Task: estimate the r2SCAN meta-GGA result for TiNiGe half-Heusler (at T = 600 K).
Answer: frequency below which heat is carried (50%) 112 cm-1 and frequency below which heat is carried (90%) 214 cm-1

Task: estimate the vdW-DF2 result for AgBi2 (P-3m1, No. 164) (in the HgBi2 lattice) (remark: doubtful: it relaxed to a cell whose proportions differ from the given one's by over 8%).
Answer: theoretical band gap 0.00 eV
Measurements on unstrained AgBi2 (phase not stated) find a band gap of 0 eV (a metal, no gap).

Task: estimate the r2SCAN meta-GGA result for Na2LiRhH6 (P-3m1, No. 164).
Answer: bulk over shear modulus 1.46, longitudinal sound speed 4.14 km/s, transverse sound speed 2.48 km/s, mean sound speed 2.74 km/s, Debye temperature 362 K and minimum lattice thermal conductivity 0.99 W/(m K)

Task: estimate the r2SCAN meta-GGA result for the (110) surface of CaScHf2N4 (Imma) (6.9 Å film).
Answer: work function 1.99 eV

Task: estimate the SevenNet-l3i5+D3(BJ) (machine-learned potential) result for LiGaSbH (P3m1, No. 156).
Answer: lowest optical phonon at the zone centre (negative if imaginary) -55.70 cm⁻¹

Q: What does GFN1-xTB (tight binding) give for zirconium triselenide (P21/m, No. 11)?
A: The volume is 22.0 Å³/atom.
Experimentally, it has a volume of 23.74 Å³/atom (diffraction).

Q: What does r2SCAN meta-GGA give for Hf8Ni4N (Imma, No. 74)?
A: The volume is 16.8 Å³/atom.

Q: What does r2SCAN meta-GGA give for Cs2LiPuF6 (Fm-3m)?
A: The energy above hull is 54 meV/atom, the cohesive energy is 4.58 eV/atom, the density is 5.90 g/cm³ and the formation energy with spin-orbit coupling is -3.416 eV/atom.

Q: What does r2SCAN meta-GGA give for a (201)-oriented surface of Ag2Au5 (C2/c, No. 15)?
A: The surface energy is 0.87 J/m2.

Task: estimate the r2SCAN with HSE06 band edges result for F on O's site in B6O (R-3m) (in the growth that favours it most).
Answer: formation energy with Fermi level in mid gap 1.92 eV

Task: estimate the r2SCAN+rVV10 shifted to the HSE06 gap result for TiHTeI (R3m, No. 160).
Answer: theoretical onset above band gap 0.52 eV, onset of direct absorption at 10 per μm 2.13 eV, direct absorption at 589 nm 8.8 per μm and efficiency of an ideal solar cell 0.5 μm thick by direct absorption 15.6 %

Q: What does r2SCAN+U give for Rb2TlMo3F12 (C2/m)?
A: The mean Bader charge (Rb) is 0.93 e, the mean Bader charge (Tl) is 0.89 e, the mean Bader charge (Mo) is 2.18 e and the mean Bader charge (F) is -0.77 e.

Task: estimate the r2SCAN+rVV10 result for cubic potassium bismuthide.
Answer: energy above hull 0.0 meV/atom, cohesive energy 1.83 eV/atom, density 3.49 g/cm³ and formation energy with spin-orbit coupling -0.492 eV/atom
When K3Bi (P63/mmc) is measured, the formation enthalpy is -226.5 kJ/mol. When K3Bi (P63/mmc) is measured, the density is 2.98 g/cm³.

Q: What does r2SCAN+rVV10 give for Sr2MnGeSe5 (Cmc21, No. 36)?
A: The largest spin moment within a sphere is 4.29 μB and the best other order less best altermagnet is -2.7 meV per magnetic atom.

Q: What does r2SCAN meta-GGA give for TiCuZn (P-62m, No. 189)?
A: The field gradient Vzz (Ti) is -2.26 ×10²¹ V/m², the field gradient's asymmetry (Ti) is 0.31, the quadrupole coupling size (Ti) is 13.5 MHz, the highest NQR line (Ti) is 2.87 MHz, the field gradient Vzz (Zn) is 2.51 ×10²¹ V/m² and the field gradient's asymmetry (Zn) is 0.12.

Q: What does r2SCAN + SOC give for valence-band holes in Sb8Se9S3 (P-1, No. 2) (remark: The undoped crystal's own electrons and holes change the coefficient by 10 μV/K or more up to 10¹⁸ per cm³ at 900 K, and the second set's often at heavier doping and lower temperature too. Those values hang on the gap, and on giving electrons and holes the same relaxation time. r2SCAN usually makes a gap too narrow. In the DFT code and without spin-orbit coupling, HSE06 gives these bands a gap of 1.48 eV)?
A: The Seebeck coefficient at 900 K (doping 1e+18 per cm³) is 458 μV/K, the Seebeck coefficient at 900 K (doping 1e+19 per cm³) is 510 μV/K, the Seebeck coefficient at 900 K (doping 1e+20 per cm³) is 316 μV/K and the Seebeck coefficient at 900 K (doping 1e+21 per cm³) is 128 μV/K.

Task: estimate the r2SCAN meta-GGA result for Y3Mg9Rh2 (Immm, No. 71).
Answer: plasma frequency 2.98 eV, rms Fermi velocity 3.45 ×10⁵ m/s, resistivity times mean free path 21.0 ×10⁻¹⁶ Ω m², lowest plasma frequency 2.81 eV, highest plasma frequency 3.11 eV and resistivity times mean free path along best axis 19.3 ×10⁻¹⁶ Ω m²

Q: What does r2SCAN meta-GGA give for Ba2AgZn4In3 (P-4m2, No. 115)?
A: The colour CIELAB (L*) is 82, the colour CIELAB (a*) is 0.00, the colour CIELAB (b*) is 6 and the colour CIELAB (C*) is 6.

Q: What does r2SCAN+rVV10 give for C14H17N5OS2Zn (P-1, No. 2)?
A: The electrons per atom (filled shells, N 2p) is 3.7, the band centre from the valence band top (filled shells, N 2p) is -4.14 eV, the electrons per atom (filled shells, H 1s) is 0.7, the band centre from the valence band top (filled shells, H 1s) is -5.65 eV, the electrons per atom (filled shells, S 3p) is 4.3 and the band centre from the valence band top (filled shells, S 3p) is -1.55 eV.

Q: What does r2SCAN meta-GGA give for NaHg2O2Cl (P6222, No. 180)?
A: The field gradient Vzz (Na) is 1.66 ×10²¹ V/m², the field gradient's asymmetry (Na) is 0.08, the quadrupole coupling size (Na) is 4.17 MHz, the highest NQR line (Na) is 2.09 MHz, the field gradient Vzz (O) is -13.3 ×10²¹ V/m² and the field gradient's asymmetry (O) is 0.55.

Task: estimate the r2SCAN+rVV10 result for AgUCl6 (C2/m, No. 12).
Answer: volume 26.9 Å³/atom

Task: estimate the r2SCAN meta-GGA result for Y5Ni2Cu (I4/mcm, No. 140).
Answer: absorption of a small sphere in water (400 to 700 nm) 21 μm²/μm³ and absorption of a small sphere in water (700 to 1350 nm) 5.3 μm²/μm³

Task: estimate the HSE06 hybrid DFT result for the Cl_O–Ge_Zr complex in monoclinic zirconium dioxide (P21/c, No. 14) (remark: Cl_O–Ge_Zr(+5) may not be converged; the host may rearrange around Cl_O–Ge_Zr(+5)).
Answer: net spin moment (charge +5) 0 μB

Q: What does r2SCAN+rVV10 give for ZnSnSbP (I212121, No. 24) (at T = 300 K)?
A: The lattice thermal conductivity within one 100 nm grain (a) is 5.7 W/(m K), the lattice thermal conductivity within one 100 nm grain (b) is 6.1 W/(m K) and the lattice thermal conductivity within one 100 nm grain (c) is 4.2 W/(m K).

Task: estimate the HSE06 hybrid DFT result for the O_F defect in calcium fluoride (Fm-3m, No. 225).
Answer: zero phonon line (electron capture at charge 0) 5.22 eV, relaxation energy (electron capture at charge 0) 2.00 eV, mean phonon energy (electron capture at charge 0) 42 meV, lower bound on the Huang Rhys factor (electron capture at charge 0) 47.5, classical barrier to nonradiative capture (electron capture at charge 0) 1.30 eV and emission peak if radiative (electron capture at charge 0) 3.22 eV

Task: estimate the r2SCAN meta-GGA result for defect chalcopyrite CdAl2Te4 (I-4, No. 82).
Answer: theoretical band gap 2.20 eV

Task: estimate the HSE06 + SOC result for the ZnTe0.6875Se0.3125/Ga0.0625In0.9375P heterojunction, pseudomorphic on InP(110).
Answer: hole barrier from the first layer into the second 0.248 eV, theoretical first layer's gap 1.868 eV and theoretical second layer's gap 1.351 eV

Q: What does r2SCAN+rVV10 give for CuInHfTe2Se (Cmcm, No. 63)?
A: The elastic constant (C44) is 22.8 GPa, the elastic constant (C55) is 23.7 GPa and the elastic constant (C66) is 31.9 GPa.

Q: What does HSE06 hybrid DFT give for NaAlTe2 (I4/mcm)?
A: The electronic permittivity is 6.65, the refractive index is 2.58, the birefringence is 0.283, the reflectance below the gap is 0.195 and the electronic polarisability is 17.9 Å³ per formula unit.

Task: estimate the a dielectric-dependent hybrid + SOC result for the KTaO3/Pb0.5Ca0.5SnO3 heterojunction, pseudomorphic on SrTiO3(001) (remark: this method failed a lab check: barrier for electrons).
Answer: electron barrier from the first layer into the second 0.725 eV

Q: What does the RPA on formation and cohesion (on r2SCAN's orbitals) give for Sr3SnSe4 (Pm-3m)?
A: The cohesive energy by the RPA is 4.05 eV per atom.

Task: estimate the optB86b-vdW result for B2O3 (R-3).
Answer: barrier to sliding 1.93 meV/Å²